Simulation summary

Formula & Symmetry & Case & Theory & Remark & Result & expt. \\
\hline
Pd$_4$NiSc$_5$ & P4/mmm, no. 123 & - & r²SCAN & - & real relative permittivity (n² − k²) at 633 nm -4.0; imaginary part of the dielectric function at 633 nm 6.9 & - \\
C$_{22}$H$_8$NiO$_6$S$_{12}$ & P2$_1$/c, no. 14 & under 3 GPa pressure & r2SCAN+D3(BJ) & - & average volume per atom 12.3 Å3/atom & C22H8NiO6S12 (P21/c) at ambient pressure: volume = 14.38 Å³/atom (290 K, diffraction) \\
ZnSn(Sb$_{0.104}$P$_{0.896}$)$_2$ & I$\bar{4}$2d, no. 122 & substitutionally disordered alloy & HSE & - & calculated band gap with SOC 1.39 eV; calculated band gap bowing parameter 1.76 eV; band gap bowing with SOC 1.96 eV & - \\
Th$_2$B$_2$C$_3$ & Pnnm, no. 58 & - & HSE06 + SOC & - & intrinsic σ/τ along c at 300 K 160 ×10¹⁸ per Ω m s; intrinsic σ/τ along c at 600 K 160 ×10¹⁸ per Ω m s; intrinsic σ/τ along c at 900 K 170 ×10¹⁸ per Ω m s & - \\
Ca$_3$SiO$_5$ (0001) & P6$_3$mc, no. 186 & - & r²SCAN & may be polar & γ$_{surf}$ 1.41 J m-2 & - \\
elpasolite Cs2NaLaCl6 & Fm-3m & - & r2SCAN+rVV10 & - & VBM-referenced center of mass of the occupied Cl 3p partial DOS -0.84 eV & - \\
Mo$_2$AlRbO$_8$ & P$\bar{3}$m1, no. 164 & - & r²SCAN & - & calculated band gap 4.36 eV & - \\
SnMn$_4$H$_2$Si$_4$B$_2$O$_{18}$ & P$\bar{1}$, no. 2 & - & r2SCAN+U & - & O 2p electron count per atom (filled states) 5.1; VBM-referenced center of mass of the occupied O 2p partial DOS -4.00 eV & - \\
In2Se3 & Imm2 & Dy on In's site & r2SCAN+rVV10 with HSE06 band edges & 4f levels left out & donor level (0/1+) above E$_v$ 0.12 eV; donor level (0/1+) below E$_c$ 1.02 eV & - \\
Zn2Ti3O8 & P4332 & interstitial H & DD-RSH-CAM & further charges may be stable & donor level (0/1+) above E$_v$ 4.28 eV & - \\
Pd$_3$Ti$_2$Sc & Cmmm, no. 65 & - & r²SCAN & - & 3d-projected local density of states at the Fermi level per eV per scandium atom 0.80; 3d-projected local density of states at the Fermi level per eV per titanium atom 1.21; 4d-projected local density of states at the Fermi level per eV per palladium atom 0.24 & - \\
Ca$_3$SrGe$_4$O$_{12}$ & Pm, no. 6 & - & r²SCAN & - & hole conductivity effective mass (directional harmonic mean) 1.944 mₑ & - \\
TaCo3 & I4/mmm & - & r²SCAN & - & average volume per atom 12.1 Å3/atom & TaCo3 (Pm-3m): volume = 12.36 Å³/atom (diffraction) \\
BiCa$_2$Ba$_2$PO & I4mm, no. 107 & electrons as charge carriers & HSE06 + SOC & - & max. power factor/τ (T = 300 K) 2.7 ×10¹⁰ W/(m K² s); max. power factor/τ (T = 600 K) 7.2 ×10¹⁰ W/(m K² s); max. power factor/τ (T = 900 K) 12 ×10¹⁰ W/(m K² s) & - \\
half-Heusler PbPdZr & F$\bar{4}$3m, no. 216 & temperature: 900, bands: hse06, carriers: electrons, doping: 19 & strained cells' levels (r2SCAN, without spin-orbit coupling) & - & deformation potential Ξ of the conduction band 0.8 eV & - \\
Sn$_2$MgO$_5$ & Cc, no. 9 & - & HSE06, with r2SCAN's spin-orbit correction & - & calculated bandgap of the photodiode absorber 3.80 eV & - \\